Computed values

C16H10F2O3 [P-1] / hybrid DFT (HSE06) / calculated Eg 3.1 eV
SmCsGeSe₄ [P2₁2₁2₁, #19] / revTPSS / lattice constant a 6.769 Å / cell parameter along the b axis 7.118 Å / c 18.642 Å; vs experimental value: a = 6.707, b = 7.067, c = 18.334 Å (298 K, diffraction, on the paper's own axes)
C₆H₂₄Ba₂N₂NiO₂₄ [P1̄, #2] / r2SCAN+U+rVV10 shifted to the HSE06 gap / static refractive index n(0) 1.59 / electronic contribution to the dielectric constant 2.51 / real refractive index (589 nm) 1.60 / static electronic birefringence 0.171 / Δn(589 nm) 0.181 / Abbe number (νd) 55
intermetallic Y₅Pd₂Al₄ [Pbam, #55] / DFT (r2SCAN) / lightness (L*) 78 / CIELAB a* (+ red, − green) -1 / b* coordinate in CIELAB colour space 1 / CIELAB chroma 2
intermetallic CuGa₂ [I4/mcm, #140] / DFT (r2SCAN) / G 33.4 GPa / E-modulus 90.0 GPa / ν 0.35 / ρ 7.53 g cm⁻³ / bulk modulus under hydrostatic loading 98.9 GPa / universal elastic anisotropy index 0.60
Ba₃AlN₃ (barium aluminum nitride) [P2₁/c, #14] / DFT (r2SCAN) / conduction-band effective mass along b 1.0 m₀ / electron effective mass at 3° from [101] 1.5 m₀ / electron effective mass at 15° from [101̄] 4.8 m₀
intermetallic CaMgAg₄In₂ [R3̄m, #166] / DFT (r2SCAN) / mean atoms-in-molecules (AIM) charge on Ca 1.37 e / mean atoms-in-molecules (AIM) charge on Mg 1.59 e / mean atoms-in-molecules (AIM) charge on Ag -0.73 e / mean atoms-in-molecules (AIM) charge on In -0.02 e
Sc3CuO [P4/mbm] / DFT (r2SCAN) (remark: metallic, and in good metals electrons carry most of the heat) / Pugh's ductility index (B/G) 1.63 / speed of sound (longitudinal) 6.77 km/s / shear wave velocity 3.93 km/s / average acoustic velocity 4.36 km/s / TD 515 K / κph,min 1.3 W/(m·K)
C₄H₃KO₄ [Pbcm, #57] / r2SCAN+rVV10 shifted to the HSE06 gap / threshold energy for direct absorption of 1 per micrometer 4.87 eV / calculated E_onset − Eg 0.15 eV / threshold energy for direct absorption of 10 per micrometer 5.30 eV / direct absorption coefficient at 589 nm 0.00 per μm / ideal solar cell efficiency η (thickness L = 0.5 μm, direct absorption) 0.0 %
intermetallic ScIrSn [P6̄2m, #189] / DFT (r2SCAN) / elastic tensor component C11 242 GPa / elastic tensor component C12 119 GPa / elastic tensor component C13 125 GPa / elastic tensor component C33 120 GPa / elastic tensor component C44 76.0 GPa
GaAl₂P₃O₁₂ [C2, #5] / DFT (r2SCAN) / elastic tensor component C46 8.7 GPa
Ba2AuN [R3m] / MACE-MPA-0 (machine-learned potential) / θD from the mean sound velocity 155.5 K
Na₃P₁₁ (sodium phosphide) [Pbcn, #60] / DFT (r2SCAN) / P 3p orbital occupancy per atom 3.5 / P 3p-band center vs. VBM (occupied states) -3.21 eV
C₆H₅Br₃Se [C2/c, #15] / hybrid DFT (HSE06) / calculated Eg 2.4 eV
TaC(100) covered by Mg(OH)₂(0001) / r2SCAN+rVV10 (remark: an idealized interface; this method failed its lab check) / reciprocal of the frozen-ion interface capacitance per unit area 2.6 m²/F / additional equivalent oxide thickness (EOT) with clamped ions 0.9 Å
intermetallic NiAgAl₂ [Fm3̄m, #225] / PET-OMat-S (machine-learned potential) / lowest Γ-point phonon frequency excluding acoustic modes (imaginary reported as negative) 116.1 1/cm
SrNi₃C₄O₁₂ [R32, #155] / r2SCAN+U and HSE06 / ν of the strongest IR band 1390 1/cm / IR intensity of the most intense mode 7652 km/mol / total IR intensity 15846 km/mol / highest polar longitudinal optical phonon frequency 1619 1/cm
La₂YScTe₄ (lanthanum yttrium scandium telluride) [P2/m, #10] / r2SCAN+rVV10 / real part of the dielectric function at 633 nm -0.54 / imaginary part of the dielectric constant at a wavelength of 633 nm 3.5
Ti₂Ta₂O₉ (titanium tantalum oxide) [C2/m, #12], temperature: 300 / DFT (r2SCAN) / κL along the highest-κ direction at room temperature (r2SCAN, BTE) 10.69 W/(m·K) / isotopically pure average lattice thermal conductivity at room temperature (r2SCAN, BTE) 6.67 W/(m·K) / τ_4ph⁻¹/τ_tot⁻¹ for heat-carrying modes (r2SCAN-BTE, T = 300 K) 9.4 % / phonon MFP at 50% of cumulative κL at room temperature from the Boltzmann transport equation with r2SCAN 34.8 nm / r2SCAN phonon thermal conductivity in the a direction at room temperature from Boltzmann transport theory 5.25 W/(m·K) / κph(300 K) parallel to b from the Peierls–Boltzmann equation at the r²SCAN level 10.69 W/(m·K)
RuV₂O₇ (ruthenium vanadium oxide) [Cmmm, #65] / r2SCAN+rVV10 / volume 14 Å³/atom
intermetallic CaMg₂Au₂ [I4/mmm, #139] / DFT-PBEsol / K0 62 GPa
Ca₂Fe₂O₅ (calcium iron oxide) [Pnma, #62], neutral O-site vacancy (V_O), Wyckoff position 4c at (0.4, 0.25, 0.87), O-rich limit / r2SCAN+U / E_f 4.4 eV
Ca2Au3Sn5 [Cmc21] / DFT (r2SCAN) / minimum Au–Sn interatomic distance 2.75 Å / minimum Ca–Au interatomic distance 3.07 Å / minimum Ca–Sn interatomic distance 3.26 Å
SrInSi (strontium indium silicide) [C2/m, #12] / DFT (r2SCAN) / ρ 4.84 g cm⁻³